compound  space group  system  theory  mean atomic volume [Å^3/atom]  experiment
orthorhombic In2GaAlN4  Amm2  -  PBEsol  13.0  -
Mg$_3$Ag$_2$Li$_3$Na$_4$Te$_8$  P3m1  -  r2SCAN  27.9  -
PaBi$_2$Cs$_2$Te$_6$  C2/m  -  r²SCAN+rVV10  43.3  -
TiZrSi  Pma2  2/2 SL  PBEsol  17.3  -
Ni2SiGe  Fm-3m  at 8 GPa  MACE-MPA-0 (machine-learned potential)  11.6  -
Hf2Ni2Au  P4/mbm  -2% biaxial strain in the (100) plane  HSE06  15.5  -
TlNi2IrO6  R3  -  r²SCAN+U  11.2  -
Tl2GaCl3  Immm  -  r²SCAN+rVV10  30.3  -
C$_{20}$H$_{22}$Cl$_2$N$_2$O$_6$PdS$_2$  P$\bar{1}$  -  r²SCAN+rVV10  10.4  -
Cs  Fm$\bar{3}$m  -  r2SCAN  124.5  Cs (Im-3m): volume 110.45 Å³/atom (5 K, diffraction)
OsTeSe  P2$_1$3  -  r²SCAN+rVV10  19.8  -
FeZnOCl$_3$  P2$_1$/c  -  r²SCAN+U+rVV10  22.4  -
Sn$_4$Cu$_2$Ni  C2/m  -  PET-OMat-S (machine-learned potential)  19.4  -
MgK$_2$SiS$_4$  I$\bar{4}$2m  -  vdW-DF-C09  22.5  -
Cs2AsNO6  Pmm2  -  SevenNet-l3i5 (machine-learned potential)  20.8  -
AlPt  Pmmn  -  HSE06  14.8  -
Al$_2$Zr$_3$N  P4$_1$32  -  r2SCAN  16.8  -
YbCl2  Pbca  -  r2SCAN  24.8  volume 25.61 Å³/atom (diffraction)
In$_4$Ir$_2$Sc$_5$  Pbam  -  r2SCAN  20.5  -
NbMg$_2$B$_6$  P6/mmm  -  r2SCAN  9.3  -
AlFeCo$_2$  Fm$\bar{3}$m  -  SevenNet-0 (machine-learned potential)  11.6  -
PbO2  Pnnm  at 3 GPa  LDA  13.4  PbO2 (P42/mnm) at ambient pressure: volume 13.88 Å³/atom (diffraction)
Sn$_2$Ni$_2$Y$_3$  Immm  -  r2SCAN  23.4  -
Ge$_2$As$_2$Te$_5$  P$\bar{3}$m1  (10$\bar{1}$0) biaxial strain, ε = -2.4%  r²SCAN+rVV10  26.5  -
Ca2FeMoO6  P21/c  -  r²SCAN+U  11.7  volume 11.52 Å³/atom (diffraction)
Mo$_2$HfN$_3$  P6$_3$22  -  PET-OMat-S (machine-learned potential)  10.7  -
IrTa$_8$Ti$_2$  C2/m  -  r2SCAN  17.3  -
Pt$_4$Mg$_3$B$_3$  I$\bar{4}$3d  -  r2SCAN  12.9  -
Sc2SnP  R-3m  -  SevenNet-0 (machine-learned potential)  21.8  -
MoGdO$_4$F  P2$_1$/c  -  r2SCAN  14.5  -
C7H13EuN2O12  P-1  -  r²SCAN+rVV10  9.0  -
Sn$_3$AlLi  P$\bar{4}$m2  -  r²SCAN+rVV10  27.2  -